Crystal & Space group & Case & Theory & Remark & Result & measured \\
\hline
ordered Sr0.5Ca0.5Cu & P63mc & - & r2SCAN & - & formation energy from the elements -0.08 eV atom⁻¹ & - \\
Ba2ZrTiO6 (barium zirconium titanium oxide) & Fm-3m & - & r2SCAN & - & crystallographic density Dx 6.16 g/cm^3; energy relative to competing phases 1 meV atom⁻¹; E_coh 6.65 eV atom⁻¹ & - \\
NaCu3S2 (sodium copper sulfide) & P21/m & - & HSE06 & - & computed minimum vertical gap between the valence and conduction bands 2.17 eV & - \\
MoTcAl2Si2 (molybdenum technetium aluminum silicide) & P4mm & - & r2SCAN & - & crystallographic density Dx 6.08 g/cm^3; E_coh 5.23 eV atom⁻¹; D(EF) 0.481 per eV per atom & - \\
ThRhSi3 (thorium rhodium silicide) & I4mm & - & anisotropic Eliashberg theory in PBEsol & - & Tc (aniso. Eliashberg) 0.3 K & superconducting temperature = 1.76 K (tI10) \\
CaMg2Sb2 (calcium magnesium antimonide) & P-3m1 & (0001) in-plane biaxial strain of +1% & PET-OMAD-S+D3(BJ) (machine-learned potential) & - & strain energy 1.656 meV atom⁻¹; half-trace of the in-plane stress tensor (compression negative) 0.985 GPa & - \\
KClO3 & R3m & - & an optimally tuned hybrid (PBE-based) & - & computed optimally tuned hybrid-functional separation between the lowest direct gap and the fundamental gap 0.05 eV; tuned fraction of short-range exact exchange 48.1 %; spread Ω of the Wannier function used in the optimal tuning 3.14 Å² & - \\
ZrSiC2 & P3m1 & +1.2% [11-20] uniaxial strain & PW91 & doubtful & hole effective mass (harmonic mean over directions) 0.311 m₀ & - \\
Na2PdF6 (sodium palladium fluoride) & P321 & - & r2SCAN & - & total (electronic + ionic) dielectric constant 4.9 & - \\
Y3CuAu2 intermetallic & P-3m1 & - & PBE & - & DOS within ~0.4 eV of EF 0.701 states/eV per atom; YCu–YAu mixing energy (Pm-3m endmembers as reference) 0.362 meV atom⁻¹ & - \\
MgZn2O3 (magnesium zinc oxide) & P3m1 & - & HSE06 & - & computed min. direct gap 3.042 eV & MgZn2O3 (alloy, P63mc): band gap = 3.99 eV (film, optical transmission) \\
ordered Sc0.5In0.5N & P-4m2 & - & GW (G₀W₀@PBEsol) & - & computed min. direct gap 2.778 eV & - \\
LaCoH6 (lanthanum cobalt hydride) & R-3m & - & r2SCAN & - & crystallographic density Dx 5.02 g/cm^3; energy relative to competing phases -57 meV atom⁻¹; E_coh 3.30 eV atom⁻¹ & - \\
ordered ZnS0.5Se0.5(010) surface & Pmc21 & t_film = 6.8 Å & HSE06@PBE & - & surface electron affinity (EA) 3.58 eV & - \\
KCdP (potassium cadmium phosphide) & P4/nmm & - & PBEsol & without LO-TO splitting & highest-frequency Γ mode without LO–TO splitting 254 1/cm & - \\
CaY2C (calcium yttrium carbide) & P-3m1 & - & r2SCAN & - & K0 46 GPa & - \\